{"compound": "V2C (divanadium carbide)", "space_group": "P-3m1", "method": "r2SCAN with the coupling to phonons", "Sommerfeld coefficient γ (r2SCAN, SOC-corrected where applicable) [mJ/(mol K²)]": 2.69, "measured": "VC0.5 (alloy, orthorhombic, Pbcn): Sommerfeld coefficient 2.27 mJ/(mol K²)"}
{"compound": "SnCoCa", "space_group": "P4/nmm", "method": "PBEsol+DMFT", "linear specific heat coefficient γ [mJ/(mol K²)]": 23.319}
{"compound": "La2BaTe3", "space_group": "Immm", "method": "r2SCAN+rVV10", "energy above the convex hull [meV/atom]": 43, "cohesive energy (E_coh) [eV/atom]": 4.92, "density of states at the Fermi energy [per eV per atom]": 0.52, "unenhanced Sommerfeld coefficient γ [mJ/(mol K²)]": 7.38, "ρ_calc [g/cc]": 6.10, "DFT+SOC formation energy [eV/atom]": -1.883}
{"compound": "adamite (Zn2AsO5H)", "method": "DFT (r2SCAN)", "vibrational entropy at 50 K [J/(mol K)]": 14.4, "vibrational entropy at 100 K [J/(mol K)]": 47.7, "vibrational entropy at 200 K [J/(mol K)]": 115.2, "vibrational entropy at 298 K [J/(mol K)]": 171.9, "vibrational entropy at 600 K [J/(mol K)]": 297.9, "vibrational entropy at 1000 K [J/(mol K)]": 401.4}
{"compound": "Au7Pd4", "space_group": "P-1", "method": "DFT (r2SCAN)", "energy above the convex hull [meV/atom]": 0.0, "cohesive energy (E_coh) [eV/atom]": 3.78, "density of states at the Fermi energy [per eV per atom]": 0.29, "unenhanced Sommerfeld coefficient γ [mJ/(mol K²)]": 7.5, "ρ_calc [g/cc]": 16.49, "DFT+SOC formation energy [eV/atom]": -0.115}
{"compound": "ZrScGe2", "space_group": "Amm2", "method": "DFT (r2SCAN)", "energy above the convex hull [meV/atom]": 3, "cohesive energy (E_coh) [eV/atom]": 5.25, "density of states at the Fermi energy [per eV per atom]": 0.35, "unenhanced Sommerfeld coefficient γ [mJ/(mol K²)]": 3.32, "ρ_calc [g/cc]": 6.18}
{"compound": "Au6Nb2Ta", "space_group": "R-3m", "method": "PBEsol+DMFT", "linear specific heat coefficient γ [mJ/(mol K²)]": 6.813}
{"compound": "Ni3CuO4", "space_group": "Cmmm", "method": "r2SCAN+U", "heat capacity at 50 K and constant volume [J/(mol K)]": 16.0, "heat capacity at 100 K and constant volume [J/(mol K)]": 64.0, "heat capacity at 200 K and constant volume [J/(mol K)]": 132.0, "heat capacity at 298 K and constant volume [J/(mol K)]": 162.4, "heat capacity at 600 K and constant volume [J/(mol K)]": 188.8, "heat capacity at 1000 K and constant volume [J/(mol K)]": 196.0}
{"compound": "Ga4Au2Na", "space_group": "Pnma", "method": "DFT (r2SCAN)", "energy above the convex hull [meV/atom]": 0.0, "cohesive energy (E_coh) [eV/atom]": 3.03, "density of states at the Fermi energy [per eV per atom]": 0.24, "unenhanced Sommerfeld coefficient γ [mJ/(mol K²)]": 3.99, "ρ_calc [g/cc]": 8.66, "DFT+SOC formation energy [eV/atom]": -0.293}
{"compound": "DyAs", "space_group": "Fm-3m", "method": "DFT (r2SCAN)", "vibrational entropy at 50 K [J/(mol K)]": 8.4, "vibrational entropy at 100 K [J/(mol K)]": 27.6, "vibrational entropy at 200 K [J/(mol K)]": 56.6, "vibrational entropy at 298 K [J/(mol K)]": 75.4, "vibrational entropy at 600 K [J/(mol K)]": 109.6, "vibrational entropy at 1000 K [J/(mol K)]": 134.8}
{"compound": "ZrTi2TaN4", "space_group": "P2/m", "method": "PBEsol+DMFT", "linear specific heat coefficient γ [mJ/(mol K²)]": 8.568}
{"compound": "YSr2SbO6", "space_group": "P21/c", "method": "DFT (r2SCAN)", "vibrational entropy at 50 K [J/(mol K)]": 16, "vibrational entropy at 100 K [J/(mol K)]": 61, "vibrational entropy at 200 K [J/(mol K)]": 152, "vibrational entropy at 298 K [J/(mol K)]": 226, "vibrational entropy at 600 K [J/(mol K)]": 380, "vibrational entropy at 1000 K [J/(mol K)]": 503}
{"compound": "scheelite-type barium molybdate (BaMoO4)", "method": "DFT-PBEsol", "lowest optical-branch frequency at the BZ center (negative for an imaginary mode) [cm⁻¹]": 74.25, "mean coefficient of linear thermal expansion at T = 300 K [10⁻⁶/K]": 12.29, "heat-capacity-weighted average of the mode Grüneisen parameters at 300 K": 1.179, "heat capacity at 300 K under constant pressure [J/(mol K)]": 118.20, "entropy at 298.15 K [J/(mol K)]": 151.20, "measured": "linear thermal expansion coefficient 8.53 10⁻⁶/K (powder, 298 to 1273 K, high-temperature X-ray diffraction), heat capacity 114.7 J/(mol K) (298 K), standard entropy 34.5 cal/(mol K) (298 K)"}
{"compound": "Ga2Ag7Ba2", "space_group": "C2/m", "method": "DFT (r2SCAN)", "energy above the convex hull [meV/atom]": 82, "cohesive energy (E_coh) [eV/atom]": 2.88, "density of states at the Fermi energy [per eV per atom]": 0.40, "unenhanced Sommerfeld coefficient γ [mJ/(mol K²)]": 10.4, "ρ_calc [g/cc]": 7.56}
{"compound": "Y2ScIr2", "space_group": "P4/mbm", "method": "DFT (r2SCAN)", "energy above the convex hull [meV/atom]": 97, "cohesive energy (E_coh) [eV/atom]": 6.12, "density of states at the Fermi energy [per eV per atom]": 0.56, "unenhanced Sommerfeld coefficient γ [mJ/(mol K²)]": 6.55, "ρ_calc [g/cc]": 9.31, "DFT+SOC formation energy [eV/atom]": -0.797}
{"compound": "Al4InP5", "space_group": "I-4", "method": "DFT (r2SCAN)", "lowest optical-branch frequency at the BZ center (negative for an imaginary mode) [cm⁻¹]": 115.5, "mean coefficient of linear thermal expansion at T = 300 K [10⁻⁶/K]": 3.542, "heat-capacity-weighted average of the mode Grüneisen parameters at 300 K": 0.566, "heat capacity at 300 K under constant pressure [J/(mol K)]": 209.1, "entropy at 298.15 K [J/(mol K)]": 222.9}
{"compound": "NiTiGe", "space_group": "P-62m", "method": "PBEsol+DMFT", "linear specific heat coefficient γ [mJ/(mol K²)]": 5.751}
{"compound": "MgNiIn4", "space_group": "Cmcm", "method": "DFT (r2SCAN)", "energy above the convex hull [meV/atom]": 46, "cohesive energy (E_coh) [eV/atom]": 2.77, "density of states at the Fermi energy [per eV per atom]": 0.34, "unenhanced Sommerfeld coefficient γ [mJ/(mol K²)]": 4.86, "ρ_calc [g/cc]": 6.98}
{"compound": "PdCa4O6", "space_group": "R-3c", "method": "DFT (r2SCAN)", "vibrational entropy at 50 K [J/(mol K)]": 9, "vibrational entropy at 100 K [J/(mol K)]": 45, "vibrational entropy at 200 K [J/(mol K)]": 140, "vibrational entropy at 298 K [J/(mol K)]": 220, "vibrational entropy at 600 K [J/(mol K)]": 390, "vibrational entropy at 1000 K [J/(mol K)]": 526}
{"compound": "GaCd2AgSe4", "space_group": "I-42m", "method": "DFT-PBEsol", "lowest optical-branch frequency at the BZ center (negative for an imaginary mode) [cm⁻¹]": 32.75, "mean coefficient of linear thermal expansion at T = 300 K [10⁻⁶/K]": 4.079, "heat-capacity-weighted average of the mode Grüneisen parameters at 300 K": 0.452, "heat capacity at 300 K under constant pressure [J/(mol K)]": 191.76, "entropy at 298.15 K [J/(mol K)]": 336.56}
{"compound": "GaNiMnV", "space_group": "F-43m", "method": "PBEsol+DMFT", "linear specific heat coefficient γ [mJ/(mol K²)]": 14.396}
{"compound": "Ga3Co6Fe", "space_group": "P21/m", "method": "DFT (r2SCAN)", "energy above the convex hull [meV/atom]": 28, "cohesive energy (E_coh) [eV/atom]": 4.30, "density of states at the Fermi energy [per eV per atom]": 0.27, "unenhanced Sommerfeld coefficient γ [mJ/(mol K²)]": 6.4, "ρ_calc [g/cc]": 8.87}
{"compound": "MnBiS2Cl", "space_group": "Pnma", "method": "DFT (r2SCAN)", "heat capacity at 50 K and constant volume [J/(mol K)]": 41.5, "heat capacity at 100 K and constant volume [J/(mol K)]": 80.5, "heat capacity at 200 K and constant volume [J/(mol K)]": 109.5, "heat capacity at 298 K and constant volume [J/(mol K)]": 117.0, "heat capacity at 600 K and constant volume [J/(mol K)]": 123.0, "heat capacity at 1000 K and constant volume [J/(mol K)]": 124.0}
{"compound": "Al8Ga2Cr", "space_group": "C2/m", "method": "DFT (r2SCAN)", "energy above the convex hull [meV/atom]": 60, "cohesive energy (E_coh) [eV/atom]": 3.46, "density of states at the Fermi energy [per eV per atom]": 0.34, "unenhanced Sommerfeld coefficient γ [mJ/(mol K²)]": 8.8, "ρ_calc [g/cc]": 3.91}
{"compound": "Al3Y2Ge2", "space_group": "C2/m", "method": "DFT (r2SCAN)", "energy above the convex hull [meV/atom]": 37, "cohesive energy (E_coh) [eV/atom]": 4.41, "density of states at the Fermi energy [per eV per atom]": 0.30, "unenhanced Sommerfeld coefficient γ [mJ/(mol K²)]": 4.90, "ρ_calc [g/cc]": 4.85}
{"compound": "TiTa3N2", "space_group": "P3m1", "method": "PBEsol+DMFT", "linear specific heat coefficient γ [mJ/(mol K²)]": 6.030}
{"compound": "Mg2Mn(CN2)3", "space_group": "P-3m1", "method": "harmonic phonons (r2SCAN, with PBEsol+U's Born charges)", "constant-volume heat capacity at 298 K (r2SCAN, harmonic approximation) [J/(mol K)]": 196}
{"compound": "PtCo3Ge2", "space_group": "P4mm", "method": "PBEsol+DMFT", "linear specific heat coefficient γ [mJ/(mol K²)]": 42.228}
{"compound": "ZrRhPtCu", "space_group": "Pmmm", "method": "DFT (r2SCAN)", "energy above the convex hull [meV/atom]": 0.0, "cohesive energy (E_coh) [eV/atom]": 5.98, "density of states at the Fermi energy [per eV per atom]": 0.18, "unenhanced Sommerfeld coefficient γ [mJ/(mol K²)]": 1.68, "ρ_calc [g/cc]": 12.4, "DFT+SOC formation energy [eV/atom]": -0.789}
{"compound": "MoTiSi", "space_group": "Pnma", "system": "(001) facet, 16.1 Å thick layer", "method": "PBEsol+DMFT", "linear specific heat coefficient γ [mJ/(mol K²)]": 5.805}
{"compound": "Al2Zn2La", "space_group": "I4/mmm", "method": "r2SCAN, harmonic, at constant volume", "constant-volume heat capacity at 298 K (r2SCAN, harmonic approximation) [J/(mol K)]": 116.5}
{"compound": "Pd3Mo", "space_group": "P63/mmc", "method": "PBEsol+DMFT", "linear specific heat coefficient γ [mJ/(mol K²)]": 11.452}